crystal; symmetry; case; expt.; functional; remark; result
PbHB₂O₄F; P1, triclinic; -; -; r2SCAN+rVV10; -; volume 10 Å³/atom
Li2CuP; P63/mmc; -; a = 4.048, c = 7.709 Å (150 K, diffraction); PBEsol; -; "lattice constant a 3.973 Å; lattice constant c 7.690 Å; density 3.425 g/cm³; mean distance to the nearest neighbour 2.424 Å"
cubic strontium difluoride; Fm3̄m, cubic; -; volume = 15.54 Å³/atom (diffraction); PET-OMat-S (machine-learned potential); -; volume 17 Å³/atom
Rh₃Pt; Pm3̄m, cubic; -; -; LDA; doubtful: it includes the strain energy of another functional's geometry; energy of mixing from Pt and Rh in the Fm-3m structure -16.10 meV/atom
SrZn₂As₂; P3̄m1, trigonal; -; -; r2SCAN; -; density 5.47 g/cm³
LaCu₂; P6/mmm, hexagonal; under an applied pressure of 7.5 GPa; LaCu2 (P6/mmm) at ambient pressure: a = 4.345, c = 3.819 Å (diffraction); PBEsol; -; "lattice constant a 4.205 Å; lattice constant c 3.550 Å; density 8.125 g/cm³; mean distance to the nearest neighbour 2.621 Å; shortest distance from Cu to its first shell of neighbours 2.428 Å; longest distance from Cu to its first shell of neighbours 2.428 Å"
CoPd₂S₄; Fd3̄m, cubic; -; -; r2SCAN; -; volume 17 Å³/atom
BiSb; Fm-3m; -; -; r2SCAN+rVV10; -; net magnetic moment 0.0 μB/atom
IrBe2Al; Fm-3m; -; -; PBE; -; volume 11 Å³/atom
TaWN2; P-6m2; -; -; LDA; -; formation energy -1.0 eV/atom
Hf₂MnFe; P4/mmm, tetragonal; -; -; r2SCAN; -; "self-consistent anisotropy field in r2SCAN 29.6 T; self-consistent magnetic hardness κ in r2SCAN 7.63; self-consistent bound on the energy product in r2SCAN 13 kJ/m³; magnetisation μ0M in r2SCAN 0.25 T"
B₂AlN₃; I4̄m2, tetragonal; -; -; PBE; doubtful; hole mass (harmonic mean over directions) 0.794 m_e
rock-salt columbium carbide; Fm3̄m, cubic; (111)-plane biaxial strain: +0.8%; -; AM05; -; "density of states within about 0.2 eV of the Fermi level 0.367 states/eV per atom; mean Fermi velocity 7.982 10⁵ m/s; Drude plasma energy (mean over directions) 7.456 eV; Drude plasma energy (in the basal plane) 7.407 eV; Drude plasma energy (along c) 7.553 eV; resistivity times mean free path, ρλ (mean over directions) 7.165 10⁻¹⁶ Ω m²"
Li₂Mg₂S₃; R3̄m, rhombohedral; -; -; LDA; -; "reflectance at 58.4 nm by TDDFT 5.7 %; reflectance at 30.4 nm by TDDFT 0.10 %; depth of absorption at 58.4 nm by TDDFT 28.5 nm; depth of absorption at 30.4 nm by TDDFT 726.4 nm"
alpha-Na₂MgPb; -; -; -; PBE; -; net magnetic moment 0.0 μB/atom
Na₄VO₄F; P2₁, monoclinic; -; -; r2SCAN; -; "density 2.53 g/cm³; energy above competing phases 22 meV/atom; cohesive energy 4.56 eV/atom"
K2Cd3Br8; R-3m; -; -; r2SCAN+rVV10; -; calculated band gap 3.5 eV
CaC₆; Pm3̄m, cubic; -; -; MACE-MPA-0 (machine-learned potential); -; "shear modulus (Hill average) 23.57 GPa; Young's modulus (Hill average) 68.72 GPa; elastic constant C11 384.2 GPa; elastic constant C12 214.1 GPa; elastic constant C44 5.99 GPa; Poisson's ratio (Hill average) 0.458"
PdIn; Pm3̄m, cubic; -; -; r2SCAN; -; "density 10.53 g/cm³; energy above competing phases 6 meV/atom; cohesive energy 3.82 eV/atom; states at Fermi level 0.31 per eV per atom"
CsCl-type OsAl(210) slab; -; -; -; r2SCAN; -; surface energy 2.8 J/m2
SrMgBiSb; P4/nmm, tetragonal; -; -; r2SCAN, from the optical spectrum; -; plasma energy of the free electrons 4.72 eV
HfZrBI₂; P3m1, trigonal; wavelength: 633, thickness: 10; -; r2SCAN, for the best-conducting or the mean polarisation; -; "energy of the lowest plasmon for the best-conducting or the mean polarisation 0.97 eV; photon energy at which transitions between bands give an ε2 of 1 for the best-conducting or the mean polarisation 0.93 eV"
L11 PtCu; R3̄m, rhombohedral; -; -; PBEsol; -; "mean Fermi velocity 7.469 10⁵ m/s; Drude plasma energy (mean over directions) 7.071 eV; Drude plasma energy (in the basal plane) 7.897 eV; Drude plasma energy (along c) 5.028 eV; resistivity times mean free path, ρλ (mean over directions) 8.081 10⁻¹⁶ Ω m²; resistivity times mean free path, ρλ (in the basal plane) 6.625 10⁻¹⁶ Ω m²"
MgP2O6; C2/c; -; MgP2O6 (amorphous): density = 2.43 g/cm³ (melt-quenched glass); r2SCAN; -; "density 2.98 g/cm³; energy above competing phases -41 meV/atom; cohesive energy 5.43 eV/atom"